Simulation summary

Calculations on fcc zirconium with r2SCAN (remark: metallic, and in good metals electrons carry most of the heat) yield a B/G ratio of 2.69, a longitudinal sound velocity vL of 4.54 km s⁻¹, a transverse sound velocity of 2.26 km s⁻¹, a mean sound speed of 2.54 km s⁻¹, a Debye temperature TD of 265 K and a minimum lattice thermal conductivity of 0.62 W m-1 K-1. In the lab, Zr (P63/mmc) shows a transverse speed of sound of 2.3 km/s, a mean speed of sound of 2.692 km/s (polycrystal, 298 K, Debye average of ultrasonic velocities) and a Debye temperature of 291 K (compiled low-temperature limit). In the lab, Zr (hexagonal, P63/mmc) shows a longitudinal speed of sound of 4650 m/s (298 K).